DFT results

GeSbSe3 (space group R-3)
functional: r2SCAN+D3(BJ)
lowest optical phonon at the zone centre (negative if imaginary): 32.66 cm⁻¹

Zn₅Ag (space group P4/mmm)
functional: PET-OMat-S (machine-learned potential)
formation energy: -0.01 eV/atom

Mg₂Ni₂RhO₆ (space group C2/m)
functional: r2SCAN+U
states at the Fermi level: 0.42 per eV per atom

Tl3SbS3 (space group R3m), Se on S's site, in the growth that favours it most
functional: r2SCAN+rVV10 with HSE06 band edges
remark: further charges may be stable
formation energy with Fermi level at valence band top (charge +2): 0.04 eV
formation energy with Fermi level at valence band top (charge 0): 0.05 eV

BaZnO2 (space group Cmcm)
functional: r2SCAN+rVV10
volume: 15.3 Å³/atom
experiment: BaZnO2 (P3121): volume = 17.00 Å³/atom (diffraction)

Ti₆Mo₂CuNi₃ (space group I4mm)
functional: HSEsol
density of states within about 0.4 eV of the Fermi level: 0.743 states/eV per atom

CsRbPtSe₂ (space group Imm2)
functional: r2SCAN+rVV10
energy above hull: 8 meV/atom
cohesive energy: 3.69 eV/atom
density: 6.27 g/cm³
formation energy with spin-orbit coupling: -1.049 eV/atom

Ti₂CSn (space group R3̄m)
functional: PBEsol
volume: 14.7 Å³/atom

TaRhTe₂ (space group P2/c)
functional: r2SCAN
magnetic moment: 0.00 μB/atom

Rb3K2TlF6 (space group C2/m)
functional: HSE06
calculated band gap: 5.45 eV

ScGa2Cl5 (space group C2/c)
functional: r2SCAN+rVV10
formation energy: -1.64 eV/atom

RbCdP (space group P6̄m2)
functional: r2SCAN
formation energy: -0.45 eV/atom

fluorite-type BaF₂, O_F defect
functional: r2SCAN with HSE06 band edges
transition level above valence band (+3/+2): 0.54 eV
transition level below conduction band (+3/+2): 8.22 eV
transition level above valence band (+2/+1): 0.74 eV
transition level below conduction band (+2/+1): 8.02 eV
transition level above valence band (+1/0): 1.91 eV
transition level below conduction band (+1/0): 6.86 eV

ScNbW₄ (space group F4̄3m)
functional: r2SCAN
density of states within about 0.2 eV of the Fermi level: 0.355 states/eV per atom
Drude plasma energy (mean over directions): 4.508 eV
resistivity times mean free path, ρλ (mean over directions): 16.77 10⁻¹⁶ Ω m²

ordered Sn₀.₈₇₅Ge₀.₁₂₅O₂ (space group Immm)
functional: r2SCAN
thermal expansion at 300 K (a): 3.9 ppm/K
thermal expansion at 300 K (b): 4.4 ppm/K
thermal expansion at 300 K (c): 3.6 ppm/K

RbNa₂LaBr₆ (space group R3)
functional: r2SCAN+rVV10
mean Bader basin volume (Rb): 29.2 Å³
mean Bader basin volume (Na): 9.6 Å³
mean Bader basin volume (La): 22.4 Å³
mean Bader basin volume (Br): 44.1 Å³

TiCrIrZn (space group F4̄3m), parallel spin configuration
functional: r2SCAN
magnetic moment: 0.75 μB/atom

a-Si₁₆B₈C₄₆N₃₀ (at.%, ρ = 2.898 g/cm³)
functional: r2SCAN+rVV10
remark: a learned potential made the glass; the alloy has partly unmixed
harmonic heat capacity (100 K): 0.138 J/(g K)
harmonic heat capacity (150 K): 0.289 J/(g K)
harmonic heat capacity (200 K): 0.445 J/(g K)
harmonic heat capacity (250 K): 0.593 J/(g K)
harmonic heat capacity (300 K): 0.728 J/(g K)
harmonic heat capacity (400 K): 0.949 J/(g K)

Ca₃Al₂O₆ (space group R3̄m)
functional: HSE06
calculated least direct gap: 4.78 eV

InGaAl₆Sb₈ (space group Cm)
functional: HSE06
calculated band gap: 1.24 eV

K₁₂WO₆ (space group P3̄)
functional: r2SCAN
contrast of the reflectance between polarisations at 633 nm: 8 points
mean ε2 of the transitions between bands from 800 to 2500 nm: 6.2
mean absorption of a small sphere in water from 700 to 1350 nm: 55.4 μm² per μm³
mean absorption of a small sphere in water from 400 to 700 nm: 10.5 μm² per μm³

Au2Bi (space group Fd-3m)
functional: r2SCAN
colour CIELAB (L*): 78
colour CIELAB (a*): 0.00
colour CIELAB (b*): -5
colour CIELAB (C*): 5

Sc₄GaGeO (space group Cmcm)
functional: r2SCAN
mean Bader charge (Sc): 1.49 e
mean Bader charge (Ga): -2.22 e
mean Bader charge (Ge): -2.23 e
mean Bader charge (O): -1.52 e

CaPtO₃ (space group Pnma)
functional: r2SCAN + spin-orbit coupling
valence spin splitting: 0.00 meV
valence spin splitting coefficient α: 0.00 eV Å
conduction spin splitting: 0.00 meV
conduction spin splitting coefficient α: 0.00 eV Å

InGaSb₂(100) [P4̄m2] [zincblende (110)]/InAs(110) [F4̄3m] heterojunction
functional: r2SCAN+rVV10 with dielectric-dependent hybrid r2SCAN band edges
remark: not checked against measurements
valence offset (film less substrate): 0.70 eV
conduction offset (film less substrate): 0.46 eV

CaGeS2 (space group Pmc21), at 300 K
functional: r2SCAN
lattice thermal conductivity within one 100 nm grain (a): 2.8 W/(m K)
lattice thermal conductivity within one 100 nm grain (b): 2.2 W/(m K)
lattice thermal conductivity within one 100 nm grain (c): 1.4 W/(m K)

PbYBiZrO6 (space group P4bm)
functional: r2SCAN+rVV10
formation energy: -2.65 eV/atom

Rb₃Ho₃US₈ (space group R3̄m)
functional: r2SCAN+rVV10
hole mass (in the ab plane): 10 m_e

Sc₅YN₆ (space group P3̄m1)
functional: PET-OMAD-S (machine-learned potential)
shear modulus (Hill average): 156.2 GPa
Young's modulus (Hill average): 369.9 GPa
elastic constant C11: 400.4 GPa
elastic constant C12: 93.43 GPa
elastic constant C13: 88.80 GPa
elastic constant C33: 410.6 GPa

AgNiAlF₆ (space group P3̄1c)
functional: r2SCAN+U
electrons per atom (filled shells, F 2p): 5.7
band centre from the valence band top (filled shells, F 2p): -4.62 eV

Li₇NbO₆ (space group R3), W_Nb defect
functional: r2SCAN with HSE06 band edges
remark: The perfect crystal gains by a distortion that a defect or a carrier set off in another calculation, so it is probably unstable at 0 K, and these numbers are for the undistorted form
unpaired electrons (charge +1): 0.00
unpaired electrons (charge 0): 1
unpaired electrons (charge -1): 2

NaAgGaAlO₄ (space group I4̄)
functional: RPA@r2SCAN
remark: doubtful: it includes the strain energy of another functional's geometry
energy of mixing from Ag2GaAlO4 and Na2GaAlO4 in the I-4 structure: 11.64 meV/atom